Computed values

Within DFT (r2SCAN), cubic Sn2Ag3Ge3P6 (I-43m) is found to have a theoretical VBM–CBM gap of 0.33 eV.

Na2OsO4 (P-62m) was studied in r2SCANh, where its theoretical VBM–CBM gap equals 1.42 eV.

orthorhombic C8H5F6NO4S2 (Fdd2) was studied in hybrid DFT (HSE06), where its theoretical VBM–CBM gap equals 5.36 eV.

tetragonal Pd12NbSc3 (P4/mmm) was studied in DFT (r2SCAN), where its theoretical VBM–CBM gap equals 0.00 eV.

Within r2SCAN+U, PbGa2UBr8 (P2/m) is found to have a theoretical VBM–CBM gap of 1.19 eV.

tetragonal InAgMg2Se4 (I-42m) was studied in hybrid DFT (HSE06), where its theoretical VBM–CBM gap equals 2.18 eV.

Within hybrid DFT (HSE06), monoclinic TaRb3F7 (Cm) is found to have a theoretical VBM–CBM gap of 1.87 eV.

monoclinic C2H4O2SSe (Pc) (under uniaxial strain of -3% in the [010] direction, other dimensions fixed) was studied in DD-PBE0, where its theoretical VBM–CBM gap equals 5.91 eV.

Within hybrid DFT (HSE06), rhombohedral Mo2NbSe2S4 (R3m) is found to have a theoretical VBM–CBM gap of 0.28 eV.

Experimentally, Ga2SrTe4 (I4/mcm) has a band gap of 0.93 eV (powder, 295 K, diffuse reflectance). orthorhombic Ga2SrTe4 (Cccm) was studied in DFT (r2SCAN), where its theoretical VBM–CBM gap equals 0.78 eV.

Pb7SnSe8 (Fm-3m) was studied in hybrid DFT (HSE06), where its theoretical VBM–CBM gap equals 0.35 eV.

trigonal Al3NPAs (P3m1) (under uniaxial strain of +2% in the [1-100] direction, other dimensions fixed) was studied in CAM-B3LYP, where its theoretical VBM–CBM gap equals 2.87 eV.

cubic AlAg2LiF6 (Fm-3m) was studied in hybrid DFT (HSE06), where its theoretical VBM–CBM gap equals 4.35 eV.

In the lab, CdSiP2 (I-42d) shows a band gap of 2.21 eV (chalcopyrite, 300 K, pseudodirect, undoped). Within GW (G₀W₀@r2SCAN), cadmium silicon diphosphide chalcopyrite is found to have a theoretical VBM–CBM gap of 2.17 eV.

Experimentally, Mg0.5Zn0.5O (alloy) has a band gap of 4.5 eV (film, metastable solid solution). Within hybrid DFT (HSE06), trigonal ZnMgO2 (P3m1) (biaxial ε∥ = -1%, (0001) plane) is found to have a theoretical VBM–CBM gap of 3.34 eV.

calcium magnesium orthosilicate olivine was studied in hybrid DFT (HSE06), where its theoretical VBM–CBM gap equals 6.55 eV.

orthorhombic Co2TaTiSi2 (Amm2) (biaxial ε∥ = -1.2%, (010) plane) was studied in rev-vdW-DF2, where its theoretical VBM–CBM gap equals 0.00 eV.

orthorhombic Ga2Os (Fddd) was studied in SOGGA11-X, where its theoretical VBM–CBM gap equals 2.86 eV.

Ge3Si2C (I-4m2) was studied in N12-SX (remark: doubtful), where its theoretical VBM–CBM gap equals 0.33 eV.

Within hybrid DFT (HSE06), monoclinic Gd4BC2Br3 (P2_1/m) is found to have a theoretical VBM–CBM gap of 0.00 eV.

monoclinic ZnSrGe2O6 (C2/c) was studied in DFT (r2SCAN), where its theoretical VBM–CBM gap equals 3.50 eV.

Within hybrid DFT (HSE06), triclinic C9H12N2O6 (P1) is found to have a theoretical VBM–CBM gap of 4.33 eV.

trigonal NpSrCsCl6 (P-31c) was studied in r2SCAN+U, where its theoretical VBM–CBM gap equals 2.92 eV.

tetragonal ZrCrF6 (I4/mmm) was studied in GW (G₀W₀@r2SCAN), where its theoretical VBM–CBM gap equals 4.93 eV.